{"compound": "K2Na(CO3)(HCO3)·2H2O", "space_group": "Pnma", "method": "HSE", "calculated smallest valence-to-conduction band separation at the same k-point [eV]": 6.34, "calculated band gap with SOC [eV]": 6.34}
{"compound": "CaGa2O4", "space_group": "Pna2_1", "system": "gallium-site nickel, at (0.15, 0.24, 0.35), Wyckoff 4a", "method": "r2SCAN with HSE06 band edges", "remark": "further charges may be stable", "zero-phonon line energy E_ZPL for capture of a hole by the defect with charge -1 [eV]": 2.91, "lattice relaxation energy for hole capture by the -1 charge state [eV]": 1.15, "average phonon energy ⟨ħω⟩ for hole trapping at a defect of charge -1 [meV]": 55, "lower bound on the HR factor for hole capture at charge -1": 20.8, "classical barrier ΔEb for non-radiative hole capture in the -1 charge state [eV]": 0.68, "emission maximum assuming radiative hole capture by a center of charge -1 [eV]": 1.77}
{"compound": "CaAu3Ge", "space_group": "I4mm", "method": "r²SCAN", "average interband ε₂ between 800 and 2500 nm": 21}
{"compound": "Cd3ZnO4", "space_group": "P-43m", "method": "r2SCAN+SOC", "r2SCAN band gap with spin-orbit coupling [eV]": 0.17, "lab value": "Cd3ZnO4 (alloy, Fm-3m): optical gap 2.8 eV"}
{"compound": "C12H10O4PbS2", "space_group": "C2/c", "method": "r2SCAN+rVV10 shifted to the HSE06 gap", "long-wavelength refractive index": 2.06, "high-frequency relative permittivity": 4.26, "refractive index at 589 nm": 2.28, "optical birefringence (λ → ∞)": 0.493, "birefringence (λ = 589 nm)": 0.814, "direct absorption onset at α = 1 μm⁻¹ [eV]": 2.53}
{"compound": "Ca2Au4Al3", "space_group": "Cmce", "method": "r²SCAN", "bulk modulus K [GPa]": 89}
{"compound": "Sr2NpO5", "space_group": "C2/c", "method": "r²SCAN", "magnetization M [μ_B/atom]": 0.0}
{"compound": "AgPtAsS2", "space_group": "Cmc2_1", "method": "r²SCAN", "ΔE_hull [meV per atom]": 0.0, "cohesive energy per atom [eV/atom]": 3.84, "D_calc [g/cc]": 7.57, "formation energy per atom including spin-orbit coupling [eV/atom]": -0.371}
{"compound": "Sn2Ge9Si", "space_group": "P3m1", "method": "GGA-PBEsol", "calculated E_gap [eV]": 0.0}
{"compound": "Ti2NbAlC", "space_group": "P4/mmm", "method": "r²SCAN", "single-crystal elastic constant C11 [GPa]": 344, "single-crystal elastic constant C12 [GPa]": 88.1, "single-crystal elastic constant C13 [GPa]": 92.8, "single-crystal elastic constant C33 [GPa]": 344, "single-crystal elastic constant C44 [GPa]": 37.9, "single-crystal elastic constant C66 [GPa]": 115}
{"compound": "KCl2", "space_group": "C2/m", "method": "r²SCAN", "r2SCAN gap without SOC [eV]": 2.91}
{"compound": "Pb(111) on In2O3(110) (bixbyite structure)", "method": "r2SCAN+rVV10", "remark": "this method failed a lab check: a work of adhesion's change between two substrates", "ideal work of separation (W_sep) [J/m2]": 1.02, "work of adhesion Wad (at most 2γ_metal) [J/m2]": 0.931, "Young's contact angle [deg]": 0}